Simulation summary

Within LDA, tetragonal SnPb₂Se₃ (space group I4/mmm) is found to have a volume of 27.6 Å³/atom. Within LDA, L12 In₃Sc is found to have a formation energy of -0.42 eV/atom. Within r²SCAN, Ba2Pt3H12 (space group I4/mmm) is found to have a volume of 12.1 Å³/atom. SrNiSb (space group P-6m2) was studied in anisotropic Eliashberg theory in r²SCAN, where its superconducting temperature by anisotropic Eliashberg theory in r2SCAN equals 0.0 K. rhombohedral PbLiCl₃ (space group R3c) was studied in r²SCAN, where its electronic permittivity equals 3.81. cubic AlLiH₄ (space group P-43m) (biaxially strained by +1.5% in the (110) plane) was studied in HSE06@PBE, where its computed smallest direct gap equals 6.467 eV. Within r²SCAN+U+rVV10, trigonal V₂Cs₃Br₉ (space group P-3m1) is found to have a formation energy of -1.52 eV/atom. Within PBEsol, tetragonal WCaO₄ is found to have a mean linear thermal expansion at 300 K in the full quasi-harmonic approximation by PBEsol of 13.8 10⁻⁶/K, a share of the other modes' expansion at 300 K that stiffening modes cancel, by PBEsol of 0.0 % and a thermal pressure coefficient from 300 to 1000 K by PBEsol of 3.36 MPa/K. In the lab, WCaO4 (I41/a) shows a linear thermal expansion coefficient of 14.1 10⁻⁶/K (scheelite, polycrystal, 298 to 1123 K, dilatometry). Within optB86b-vdW, tetragonal BeNH (space group P4/nmm) is found to have a formation energy of -0.86 eV/atom. tetragonal AlBN₂ (space group P-4m2) (biaxially strained by -1% in the (110) plane) was studied in optB88-vdW, where its hole mass (harmonic mean over directions) equals 0.731 m_e, its energy relative to the unstrained cell equals 2.496 meV/atom and its mean in-plane stress, positive in tension equals -4.792 GPa. TaO2 (space group P21/c) was studied in HSE06, where its computed band gap equals 0.94 eV. Experimentally, TaO2 (P42/mnm) has a band gap of 0.3 eV (film, spectroscopic ellipsometry). tetragonal Be₂Ta₃ (space group P4/mbm) (wavelength: 633, thickness: 10) was studied in PBE, from the optical spectrum, where its plasma energy of the free electrons equals 4.55 eV. trigonal ZnHgCaTe₃ (space group P3m1) was studied in LDA, where its computed band gap equals 0.37 eV. Within HSEsol, NaLi3Cl4 (space group Cmmm) is found to have a computed band gap of 7.30 eV. Within r²SCAN, BP grown in a hydrogen ambient (10^−1 bar, 1100 °C, anion share 0.5) with Be at a doping level of 10^19.6 cm⁻³ and given a post-growth anneal at 700 °C (remark: in holes, at the solubility limit) is found to have a log10 of the doping limit per cm³ of 19.13. Within r²SCAN, a sheet of MoW₂Te₂SSe₃ (remark: doubtful) is found to have an ionization potential of 5.15 eV. Within r²SCAN, orthorhombic Al₂CdTiZr₃ (space group Pmmm) is found to have a volume of 19.4 Å³/atom. cubic LiH (space group Fm-3m) was studied in WC, where its hole mass (harmonic mean over directions) equals 0.401 m_e. Ni2PdP (space group Cmcm) was studied in r²SCAN, where its density equals 8.94 g/cm³, its energy above competing phases equals -25 meV/atom, its cohesive energy equals 4.68 eV/atom and its states at Fermi level equals 0.41 per eV per atom. Within TPSS, zinc-blende ZnS (space group F-43m) is found to have a computed band gap of 2.24 eV. As measured, it has a band gap of 3.6 eV (sphalerite, at Γ). Within r²SCAN, tetragonal Ta₂LaCsO₇ (space group P4/mmm) is found to have a bulk modulus of 86 GPa. Within r²SCAN+rVV10, monoclinic Bi₂Se₃ (space group C2/m) is found to have a volume of 30.9 Å³/atom. When Bi2Se3 (R-3m) is measured, the volume is 28.38 Å³/atom (diffraction). Within PBE+D3(BJ), a sheet of monoclinic As₂Te₃ (space group C2/m) (1 ML) is found to have a cleavage energy of 0.57 J/m2. Within r²SCAN, tetragonal Zr₅Si₃ (space group I4/mcm) is found to have a formation energy of -0.82 eV/atom. Experiment gives Zr5Si3 (P63/mcm) a formation enthalpy of -613 kJ/mol. TiAgGa2 (space group P-6m2) was studied in PBEsol, where its lowest optical phonon at the zone centre (negative if imaginary) equals 79.76 cm⁻¹, its resistivity from phonons at 300 K (in the basal plane) equals 22.86 μΩ cm, its resistivity from phonons at 300 K (along c) equals 71.78 μΩ cm and its electron-phonon coupling constant λ equals 0.429. orthorhombic OsV₂Si (space group Ama2) was studied in r²SCAN, where its volume equals 12.9 Å³/atom. Within r²SCAN, cubic AlRuNaH₆ (space group F-43m) is found to have a volume of 7.7 Å³/atom. A15 Cr₃Si was studied in LDA, where its volume equals 10.9 Å³/atom. Experimentally, Cr3Si (Pm-3n) has a volume of 11.81 Å³/atom (diffraction). Within r²SCAN, orthorhombic AlPdSc (space group Pnma) is found to have a bulk modulus of 116 GPa. cubic Tl₂YCa (space group Fm-3m) was studied in PBE, where its formation energy equals -0.39 eV/atom. Within r²SCAN, ZrSiS (space group P4/nmm) is found to have a magnetic moment of 0.00 μB/atom. hexagonal Ir₃Gd (space group P6₃/mmc) was studied in r²SCAN (remark: the magnetic order is undecided), where its largest atomic moment equals 7.06 μB, its magnetisation equals 1.14 T and its size of the spin polarisation at Fermi level equals 6 %.